Crystal & Space group & Case & Theory & Result & measured \\
\hline
Y2ScZn2 & P4/mbm & - & DFT-r2SCAN & energy above hull (E$_{hull}$) 60 meV/atom; cohesive energy 3.31 eV atom⁻¹; N(E$_F$) 0.82 per eV per atom; unenhanced Sommerfeld coefficient γ 9.65 mJ/(mol K²); ρ$_{calc}$ 4.94 g cm⁻³ & - \\
RhNi$_2$Sb & C2/m & - & DFT-r2SCAN & energy above hull (E$_{hull}$) 104 meV/atom; cohesive energy 4.48 eV atom⁻¹; N(E$_F$) 0.77 per eV per atom; unenhanced Sommerfeld coefficient γ 7.24 mJ/(mol K²); ρ$_{calc}$ 10.5 g cm⁻³; formation energy E$_f$ calculated with spin–orbit coupling (SOC) -0.153 eV atom⁻¹ & - \\
Rh$_3$Co$_2$Ru$_3$ & Pmm2 & - & PBEsol+DMFT & Sommerfeld constant 44.400 mJ/(mol K²) & - \\
IrRh$_2$Cr & Amm2 & - & DFT-r2SCAN & energy above hull (E$_{hull}$) 27 meV/atom; cohesive energy 5.53 eV atom⁻¹; N(E$_F$) 0.94 per eV per atom; unenhanced Sommerfeld coefficient γ 8.84 mJ/(mol K²); ρ$_{calc}$ 13.77 g cm⁻³; formation energy E$_f$ calculated with spin–orbit coupling (SOC) -0.163 eV atom⁻¹ & - \\
Ni3AgC & Pm-3m & - & PBEsol+DMFT & Sommerfeld constant 30.690 mJ/(mol K²) & - \\
Al$_3$CuAs$_2$Se$_2$ & P$\bar{4}$m2 & - & DFT-r2SCAN & constant-volume heat capacity at 50 K 49.6 J/(mol K); constant-volume heat capacity at 100 K 104.8 J/(mol K); constant-volume heat capacity at 200 K 160.0 J/(mol K); constant-volume heat capacity at 298 K 179.2 J/(mol K); constant-volume heat capacity at 600 K 194.4 J/(mol K); constant-volume heat capacity at 1000 K 197.6 J/(mol K) & - \\
La10Ga3As3 & P-62m & - & DFT-r2SCAN & energy above hull (E$_{hull}$) 86 meV/atom; cohesive energy 4.41 eV atom⁻¹; N(E$_F$) 0.81 per eV per atom; unenhanced Sommerfeld coefficient γ 30.4 mJ/(mol K²); ρ$_{calc}$ 6.27 g cm⁻³ & - \\
KAg3VSe4 & P-43m & - & r2SCAN+rVV10 & energy above hull (E$_{hull}$) 90 meV/atom; cohesive energy 3.45 eV atom⁻¹; N(E$_F$) 0.19 per eV per atom; unenhanced Sommerfeld coefficient γ 3.96 mJ/(mol K²); ρ$_{calc}$ 4.77 g cm⁻³ & - \\
CrB-type YSi & - & - & DFT-r2SCAN & equilibrium volume at 300 K 21.96 Å^3/atom; crystal density (300 K) 4.42 g cm⁻³; bulk modulus without zero-point or thermal effects 93 GPa; modulus of hydrostatic compression at a temperature of 0 K 91 GPa; modulus of hydrostatic compression at a temperature of 300 K 90 GPa; heat capacity at constant pressure (T = 300 K) 47.0 J/(mol K) & density 4.5 g/cm³ (Bf) \\
Tl$_5$AsSe & P2$_1$/m & - & r2SCAN+rVV10 & energy above hull (E$_{hull}$) 29 meV/atom; cohesive energy 2.67 eV atom⁻¹; N(E$_F$) 0.18 per eV per atom; unenhanced Sommerfeld coefficient γ 3.01 mJ/(mol K²); ρ$_{calc}$ 9.16 g cm⁻³; formation energy E$_f$ calculated with spin–orbit coupling (SOC) -0.116 eV atom⁻¹ & - \\
Bi$_2$In$_2$NaCs & P$\bar{3}$m1 & - & r2SCAN+rVV10 & energy above hull (E$_{hull}$) 19 meV/atom; cohesive energy 2.42 eV atom⁻¹; N(E$_F$) 0.19 per eV per atom; unenhanced Sommerfeld coefficient γ 2.64 mJ/(mol K²); ρ$_{calc}$ 6.27 g cm⁻³; formation energy E$_f$ calculated with spin–orbit coupling (SOC) -0.370 eV atom⁻¹ & - \\
Pt2NiAl3 & R3m & -0.5% biaxial strain in the (11-20) plane & PBEsol+DMFT & Sommerfeld constant 8.670 mJ/(mol K²) & - \\
chalcopyrite AgGaS2 & I-42d & - & DFT-r2SCAN & constant-volume heat capacity at 50 K 32.0 J/(mol K); constant-volume heat capacity at 100 K 56.4 J/(mol K); constant-volume heat capacity at 200 K 82.0 J/(mol K); constant-volume heat capacity at 298 K 90.8 J/(mol K); constant-volume heat capacity at 600 K 97.2 J/(mol K); constant-volume heat capacity at 1000 K 98.8 J/(mol K) & heat capacity 97.6 J/(mol K) (292 K) \\
β-Nb2C & P-31m & - & DFT-r2SCAN & vibrational contribution to the entropy at 50 K 2.7 J/(mol K); vibrational contribution to the entropy at 100 K 15.0 J/(mol K); vibrational contribution to the entropy at 200 K 41.7 J/(mol K); vibrational contribution to the entropy at 298 K 63.0 J/(mol K); vibrational contribution to the entropy at 600 K 108.9 J/(mol K); vibrational contribution to the entropy at 1000 K 145.2 J/(mol K) & NbC0.5 (alloy, β-Nb2C): standard entropy 7.66 cal/(mol K) (298.15 K, excludes randomization entropy of carbon vacancies) \\
Ti4Ru3Zn & Pmmm & - & DFT-r2SCAN & energy above hull (E$_{hull}$) 31 meV/atom; cohesive energy 5.55 eV atom⁻¹; N(E$_F$) 0.31 per eV per atom; unenhanced Sommerfeld coefficient γ 5.92 mJ/(mol K²); ρ$_{calc}$ 7.96 g cm⁻³ & - \\
Al$_3$Ni$_5$ & Im$\bar{3}$m & - & PBEsol+DMFT & Sommerfeld constant 11.464 mJ/(mol K²) & - \\
Pd$_4$MgSr$_2$Ge$_3$ & P$\bar{4}$m2 & - & DFT-r2SCAN & energy above hull (E$_{hull}$) 30 meV/atom; cohesive energy 4.06 eV atom⁻¹; N(E$_F$) 0.52 per eV per atom; unenhanced Sommerfeld coefficient γ 12.3 mJ/(mol K²); ρ$_{calc}$ 6.97 g cm⁻³ & - \\
SnCo$_4$Sc$_5$(110) surface & P4/mmm & 4.3-Å-thick slab & PBEsol+DMFT & Sommerfeld constant 35.69 mJ/(mol K²) & - \\
AlGaN2 & Pmn21 & - & DFT-r2SCAN & minimum optical phonon frequency ω$_{min}$ at the Γ point (imaginary modes negative) 155.8 1/cm; average linear thermal expansion coefficient at 300 K 3.204 10⁻⁶/K; Grüneisen coefficient at a temperature of 300 K 0.797; molar heat capacity at constant pressure and 300 K 64.96 J/(mol K); S(298.15 K) 51.36 J/(mol K) & - \\
In$_3$Rh$_2$Sc$_3$(10$\bar{1}$0) surface & P$\bar{6}$2m & 6.4-Å-thick slab & PBEsol+DMFT & Sommerfeld constant 16.008 mJ/(mol K²) & - \\
Fe$_2$LaGe$_2$ & I4/mmm & - & PBEsol+DMFT & Sommerfeld constant 11.585 mJ/(mol K²) & Sommerfeld coefficient 36 mJ/(mol K²) (from the heat capacity) \\
CuBaGe$_2$ & R$\bar{3}$m & - & DFT-r2SCAN & energy above hull (E$_{hull}$) 106 meV/atom; cohesive energy 3.79 eV atom⁻¹; N(E$_F$) 0.30 per eV per atom; unenhanced Sommerfeld coefficient γ 2.80 mJ/(mol K²); ρ$_{calc}$ 6.28 g cm⁻³ & - \\
PbCo$_2$LaSi & I4mm & - & PBEsol+DMFT & Sommerfeld constant 9.895 mJ/(mol K²) & - \\
VTl$_4$Se$_4$ & I$\bar{4}$2m & - & r2SCAN+rVV10 & energy above hull (E$_{hull}$) 105 meV/atom; cohesive energy 3.29 eV atom⁻¹; N(E$_F$) 0.25 per eV per atom; unenhanced Sommerfeld coefficient γ 5.31 mJ/(mol K²); ρ$_{calc}$ 6.44 g cm⁻³; formation energy E$_f$ calculated with spin–orbit coupling (SOC) -0.442 eV atom⁻¹ & - \\